Computed values

r2SCAN run on SbB₃O₆ in C2, No. 5 finished: theoretical smallest direct gap = 4.97 eV
HSE06 run on SrZrSi₂O₇ in P2₁/c, No. 14 finished: theoretical smallest direct gap = 6.74 eV, bandgap calculated with spin–orbit coupling (SOC) = 6.72 eV
r²SCAN+rVV10 run on KAcSnS₃ in P2₁/m, No. 11 finished: theoretical smallest direct gap = 1.49 eV, bandgap calculated with spin–orbit coupling (SOC) = 1.40 eV
GW (G₀W₀@r²SCAN) run on CaSnF₆ in R3̄, No. 148 finished: theoretical smallest direct gap = 10.91 eV, QP renormalization factor Z_VBM = 0.81, renormalisation factor Z at the conduction-band minimum = 0.88, bandgap calculated with spin–orbit coupling (SOC) = 10.90 eV, theoretical smallest direct gap including spin–orbit coupling (SOC) = 10.90 eV
HSE06 run on Sr₂Fe(BO₃)₂ in C2/m, No. 12 finished: theoretical smallest direct gap = 3.83 eV
HSE06 run on TlAgBaF₆ in P312, No. 149 finished: theoretical smallest direct gap = 3.33 eV, bandgap calculated with spin–orbit coupling (SOC) = 3.21 eV, theoretical smallest direct gap including spin–orbit coupling (SOC) = 3.25 eV
r2SCAN run on Cs₂NaTlF₆ in Fm3̄m, No. 225 finished: theoretical smallest direct gap = 4.39 eV, bandgap calculated with spin–orbit coupling (SOC) = 4.37 eV
HSE06 run on C₁₀H₁₆N₂O₉S₃ in P1̄, No. 2 finished: theoretical smallest direct gap = 5.30 eV, bandgap calculated with spin–orbit coupling (SOC) = 5.27 eV
HSE06 run on Mn₃CrO₈ in P6₃mc, No. 186 finished: theoretical smallest direct gap = 2.10 eV
HSE06 run on Se in P212121 finished: theoretical smallest direct gap = 2.34 eV, bandgap calculated with spin–orbit coupling (SOC) = 2.22 eV; vs measured: Se (P3221): smallest direct gap = 1.95 eV (at an unstated temperature); Se (trigonal, P3121): band gap = 1.87 eV
HSE06 run on Rb₂SrMnBr₆ in Fm3̄m, No. 225 finished: theoretical smallest direct gap = 4.94 eV
HSE06 run on BaAg₂SiF₈ in P2/m, No. 10 finished: theoretical smallest direct gap = 4.21 eV, bandgap calculated with spin–orbit coupling (SOC) = 4.16 eV
HSE06 run on Ba₄SiSeI₂ in P2/m, No. 10 finished: theoretical smallest direct gap = 0.33 eV, bandgap calculated with spin–orbit coupling (SOC) = 0.33 eV, theoretical smallest direct gap including spin–orbit coupling (SOC) = 0.33 eV
HSE06 run on Na9In6VS16 in P2 finished: theoretical smallest direct gap = 2.41 eV, crystal density = 2.94 g/cm3
HSE06 run on cubic lutetium digermanate finished: theoretical smallest direct gap = 5.49 eV, bandgap calculated with spin–orbit coupling (SOC) = 5.24 eV
HSE06 run on C₁₃H₁₁CuN₃O₆ in P1̄, No. 2 finished: theoretical smallest direct gap = 3.66 eV
HSE06 run on In₃AsSe₆ in P1̄, No. 2 finished: theoretical smallest direct gap = 1.95 eV, bandgap calculated with spin–orbit coupling (SOC) = 1.41 eV
r²SCAN+rVV10 run on Cs₂SrCd₂S₄ in C2/m, No. 12 finished: theoretical smallest direct gap = 2.36 eV
HSE06 run on Ti11O14 in P-1 finished: theoretical smallest direct gap = 1.01 eV
r²SCAN+U run on La₂CuNiO₅ in P2/c, No. 13 finished: theoretical smallest direct gap = 0.86 eV
r²SCANh run on VO2F in C2/m finished: theoretical smallest direct gap = 2.96 eV, crystal density = 3.79 g/cm3, signed distance to the hull of all other phases (positive above) = 50 meV per atom
HSE06 run on LiMnF₄ in P2₁/c, No. 14 finished: theoretical smallest direct gap = 3.84 eV
HSE06 run on Ca₂H₃B₅O₁₁ in C2, No. 5 finished: theoretical smallest direct gap = 7.55 eV, bandgap calculated with spin–orbit coupling (SOC) = 7.37 eV
HSE06 run on Rb₃Ho₂TmTe₆ in C2/m, No. 12 (remark: 4f levels left out) finished: theoretical smallest direct gap = 2.67 eV